Simulation summary

PET-OMat-S (machine-learned potential) gives Cu$_2$Ga$_2$Al in P-3m1 an elastic constant C44 of 15.25 GPa, a Poisson's ratio (Hill average) of 0.388, a longitudinal speed of sound in a polycrystal of 4.119 km/s, a transverse speed of sound in a polycrystal of 1.765 km/s and an elastic Debye temperature of 239.1 K.

r²SCAN gives CaWO4 in I41/a (remark: without LO-TO splitting) a highest zone-center phonon of 922 cm⁻¹. When CaWO4 (I41/a) is measured, the highest zone-centre phonon is 912 cm⁻¹ (scheelite, quoted from earlier observation).

r2SCAN+rVV10 predicts that a Zn$_{\mathrm{Al}}$ (q = 0) center (site 2 of 2) in ZnAl$_4$O$_7$ in C2/c (48-atom simulation cell) has a net spin moment of the cell of 1 μB and a largest spin moment on one atom of 0.607 μB.

r2SCAN+rVV10 predicts that C$_{14}$H$_{16}$N$_2$ in P2$_1$/c has an electron density of states mass of 5.0 m_e, an effective density of conduction states at 300 K of 2.8e+20 per cm³, a distance to the next conduction band of 0.00 eV, a hole mass of 11 m_e, a hole density of states mass of 15 m_e and an effective density of valence states at 300 K of 1.4e+21 per cm³.

r²SCAN predicts that the (100) face of Ca$_2$PdH$_4$ in I4/mmm (8.8 Å thick) has a work function of 3.53 eV.

r²SCAN predicts that the (10-10) face of ZnO in P6$_3$mc (terminated by Zn$_2$O$_2$ over Zn$_3$O$_3$ and, on the other side, terminated by Zn$_3$O$_3$ over Zn$_3$O$_3$) has a mean surface energy of 1.44 J/m², a filled surface states above valence top of 0.86 eV and a mean tensile surface stress averaged over directions of -0.7 N/m.

PET-MAD-S 1.6+D3(BJ) (machine-learned potential) gives β-cristobalite SiO$_2$ in I-42d (-2% strain applied along the [110] axis) a volume of 14.4 Å³ per atom. Measurements on unstrained SiO2 (P3221) find a volume of 12.58 Å³/atom (298 K, diffraction).

r2SCAN+SOC predicts that Cs$_2$SiSe$_3$ in C2/m has a valence spin splitting of 0.00 meV, a valence spin splitting coefficient α of 0.00 eV Å, a conduction spin splitting of 0.00 meV and a conduction spin splitting coefficient α of 0.00 eV Å.

r2SCAN+rVV10 gives a H$_{\mathrm{i}}$ (q = 0) center in NbWCo$_4$ in P-3m1 (36-atom simulation cell) a density of states within about 0.4 eV of the Fermi level of 1.350 states/eV per atom.

PBEsol predicts that CuRhPt$_2$Al$_4$ in P4mm (remark: without LO-TO splitting) has a highest zone-center phonon of 377 cm⁻¹.

r2SCAN+rVV10 predicts that cadmium telluride (110) [F-43m] with a tin telluride (110) [Fm-3m] overlayer has a work of separation of 0.58 J/m², a shortest distance across of 2.89 Å and an interface dipole of -0.18 eV.

PBEsol predicts that Mo has a Poisson's ratio (Hill average) of 0.300, a longitudinal speed of sound in a polycrystal of 6.593 km/s, a transverse speed of sound in a polycrystal of 3.522 km/s and an elastic Debye temperature of 471.5 K. In experiments on Mo (Im-3m), the Poisson's ratio is 0.293 (bcc, 298 K), the longitudinal speed of sound is 6.47 km/s (bcc, polycrystal), the transverse speed of sound is 3505 m/s (293 K) and the Debye temperature is 423 K (compiled low-temperature limit).

r²SCAN predicts that Ca$_2$Ag$_2$Ge in C2/m has a plasma frequency of 3.31 eV, a rms Fermi velocity of 3.87 ×10⁵ m/s, a resistivity times mean free path of 19.7 ×10⁻¹⁶ Ω m², a lowest plasma frequency of 2.24 eV, a highest plasma frequency of 3.90 eV and a resistivity times mean free path along best axis of 14.0 ×10⁻¹⁶ Ω m².

r²SCAN predicts that Ca$_2$CuAu$_4$Ga$_3$ in P-4m2 has a field gradient Vzz (Ca) of 0.46 ×10²¹ V/m², a field gradient's asymmetry (Ca) of 0.41, a quadrupole coupling size (Ca) of 0.453 MHz, a highest NQR line (Ca) of 0.095 MHz, a field gradient Vzz (Cu) of 1.31 ×10²¹ V/m² and a field gradient's asymmetry (Cu) of 0.00.

r²SCAN gives anti-bixbyite Zn$_3$N$_2$ a mean phonon frequency (Zn) of 164 cm-1 and a mean phonon frequency (N) of 458 cm-1.

r2SCAN+rVV10 with HSE06 band edges gives silicon nitride (10-10) [P31c] deposited on lanthanum gallate (100) [Pnma] a valence offset (film less substrate) of 2.33 eV and a conduction offset (film less substrate) of 2.97 eV.